First-principles data

1. Si [C2/m]: GFN1-xTB (tight binding) cell volume per atom 23.6 Å^3/atom; vs measured: Si (Fd-3m): volume = 20.02 Å³/atom (298 K, diffraction)
2. Al5Te6 [C2/m]: r2SCAN cell volume per atom 26.1 Å^3/atom
3. Ba2Au2Al6Si3 [I4mm]: r2SCAN cell volume per atom 20.8 Å^3/atom
4. IrMoZrHf [F-43m]: BEEF-vdW cell volume per atom 18.0 Å^3/atom
5. AgTmKO2 [Pc]: r2SCAN cell volume per atom 16.0 Å^3/atom
6. CuNiIr [I4mm], external pressure of 10 GPa: PBEsol cell volume per atom 11.6 Å^3/atom
7. CuPS [Pnma]: r2SCAN+rVV10 cell volume per atom 17.1 Å^3/atom
8. Hg3Zn2Te5 [I-4m2], -1.2% uniaxial strain along [001]: Stillinger-Weber (force field) cell volume per atom 31.3 Å^3/atom